DFT results

* tetragonal InGaP₂(100) [zincblende (110)]/cubic HfO₂(110) stack: r²SCAN+rVV10 with HSE06 band edges valence offset (film less substrate) 3.22 eV, conduction offset (film less substrate) -0.436 eV
* Hf₂GaGe₃ (Amm2): r2SCAN interband ε2 (0.5 eV) 46, interband ε2 (0.75 eV) 31, interband ε2 (1 eV) 25, interband ε2 (1.25 eV) 24, interband ε2 (1.5 eV) 29, interband ε2 (2 eV) 25
* TlCd₂NpO₆ (R3): r2SCAN distance to the next valence band 0.68 eV
* Nb2Mo3 (I4/mmm): r2SCAN states at the Fermi level 0.52 per eV per atom
* LaRhO₃ (Cmcm): r2SCAN energy above hull 65 meV/atom, cohesive energy 5.90 eV/atom, density 7.80 g/cm³ [observed: LaRhO3 (perovskite, Pnma): density = 7.866 g/cm³ (from unit-cell volume)]
* La₂RhPt₃Ge₄ (P4̄m2): r2SCAN density 10.9 g/cm³
* bcc Ta(100)/cubic KCl(100) interface: r²SCAN+rVV10 with HSE06 band edges (remark: this method failed a lab check: a barrier's change between two metals on one substrate) electron barrier 1.21 eV, hole barrier 5.39 eV
* ZnInGaSe₃S (P1), at 300 K: r²SCAN+rVV10 lattice thermal conductivity within one 100 nm grain (a) 2.9 W/(m K), lattice thermal conductivity within one 100 nm grain (b) 3.0 W/(m K), lattice thermal conductivity within one 100 nm grain (c) 3.8 W/(m K)
* Nb6WAl (Amm2): r2SCAN mean Bader basin volume (Nb) 17.1 Å³, mean Bader basin volume (W) 21.4 Å³, mean Bader basin volume (Al) 15.2 Å³
* ScMnRhPt (F4̄3m): r²SCAN+SOC orbital moments (spins along a, Mn) 0.010 μB, orbital moments (spins along a, Rh) 0.028 μB, orbital moments (spins along a, Pt) 0.051 μB
* C₆H₆ClO₂PSn (P1̄): HSE06 theoretical band gap 4.55 eV
* C21H30CuF6Sb (R3): r²SCAN+rVV10 elastic constant (C15) 1.6 GPa
* KHgUCl₆ (P3̄1c): r²SCAN+rVV10 largest spin moment within a sphere 1.15 μB
* K₃Pr₂DyTe₆ (C2/m): r²SCAN+rVV10 formation energy -1.67 eV per atom
* β-Al₂TiO₅ (Cmcm): r²SCAN+D3(BJ) (remark: without LO-TO splitting) highest zone-center phonon frequency 904 cm⁻¹
* ZnVF5 (C2/c): r²SCAN+U (remark: elastically unstable) elastic constant (C44) 5.1 GPa, elastic constant (C55) 61.7 GPa, elastic constant (C66) 13.1 GPa, elastic constant (C15) 55.5 GPa, elastic constant (C25) -21.1 GPa, elastic constant (C35) -11.7 GPa
* Y₄Zn₃Al (Pmmm): r2SCAN shear modulus 41.8 GPa, Young's modulus 103 GPa, Poisson ratio 0.24, density 5.25 g/cm³, hydrostatic bulk modulus 65.6 GPa, universal anisotropy index 0.84
* TlHg₂InBr₄ (P1): HSE06 theoretical least direct gap 2.35 eV, theoretical band gap with spin-orbit coupling 2.06 eV, theoretical least direct gap with spin-orbit coupling 2.21 eV
* LaNb₂Os₂ (I4/mmm): r2SCAN field gradient Vzz (La) 9.03 ×10²¹ V/m², field gradient's asymmetry (La) 0.00, quadrupole coupling size (La) 45.0 MHz, highest NQR line (La) 9.63 MHz, field gradient Vzz (Nb) 10.5 ×10²¹ V/m², field gradient's asymmetry (Nb) 0.00
* rhombohedral PdCoO₂(011̄2) deposited on zinc-blende AlSb(110): r²SCAN+rVV10 (remark: this method failed a lab check: work of separation) work of separation 1.82 J/m²
* B3 BeSe, +3% shear strain between [001] and [110]: r2SCAN (remark: without LO-TO splitting) highest zone-center phonon frequency 506 cm⁻¹ [observed: BeSe (F-43m): highest zone-centre phonon = 501 cm⁻¹ (film, Raman scattering)]
* SrAgZn₂Al (Imm2): r2SCAN shear modulus 24.2 GPa, Young's modulus 63.9 GPa, Poisson ratio 0.32, density 5.56 g/cm³, hydrostatic bulk modulus 58.7 GPa, universal anisotropy index 0.79
* NiTe (R-3m): r²SCAN+rVV10 theoretical band gap with spin-orbit coupling 0.00 eV
* Y₂RhGa₈ (P4/mmm): r2SCAN mean Bader charge (Y) 1.50 e, mean Bader charge (Rh) -1.08 e, mean Bader charge (Ga) -0.24 e